First-principles data

formula; space group; system; experiment; theory; remark; result
YTh₂SiN₅; #130; -; -; DFT (r2SCAN); -; magnetization M 0.0 μ_B/atom
Sm₂Bi₄O₉; #3; -; -; hybrid DFT (HSE06); 4f levels left out; calculated Eg 1.8 eV
LiTi₃P₄; #12; -; -; DFT (r2SCAN); -; "theoretical density 3.56 g/cc; cohesive energy of the solid 4.70 eV per atom; density of states at the Fermi level 0.428 per eV per atom"
NbIr; #123; -; volume 15.67 Å³/atom (diffraction); PET-OMAD-S (machine-learned potential); -; volume per atom 16 Å³ per atom
Tl₂Cu₂ZrS₄; #132; -; -; r²SCAN+rVV10; -; "theoretical density 6.17 g/cc; decomposition energy ΔEd (compound minus competing phases) 93 meV/atom; cohesive energy of the solid 4.29 eV per atom"
InGaSbAs(112̄0); #156; thickness t = 8.6 Å; -; DFT (LDA); -; E_vac − E_CBM 4.0 eV
wulfenite (PbMoO4); I41/a; -; -; the Wannier-Mott model (on r²SCAN's masses and permittivity); -; "Wannier–Mott exciton Rydberg energy Ry* 0.354 eV; a_exc (Wannier-Mott) 4.3 Å"
AcCBr; #12; -; -; r²SCAN+rVV10; -; exfoliation energy (E_exf) 12.3 meV Å⁻²
TaZr2NbN4; P-6m2; -; -; PET-MAD-S 1.6 (machine-learned potential); -; lowest q = 0 optical phonon frequency ν_opt (minus sign if imaginary) 106.9 cm-1
antimony selenoiodide (SbSeI); #62; -; density 5.88 g/cm³ (298 K, X-ray); DFT (r2SCAN); -; "theoretical density 5.03 g/cc; decomposition energy ΔEd (compound minus competing phases) 12 meV/atom; cohesive energy of the solid 2.46 eV per atom"
Ba2MoO5; P21/c; -; -; DFT (r2SCAN); -; E_f -2.8 eV per atom
Au₂Sb₄Te₃; #164; wavelength: 633, thickness: 10; -; DFT-PBEsol; -; "smallest eigenvalue of the plasma frequency tensor 5.93 eV; ratio of the two largest principal plasma energies (smaller/larger) 0.87; 633 nm reflectivity 88 %; Q_LSP (−ε′/ε″) at 633 nm 2.31; CIE L* 95; a* value 0.00"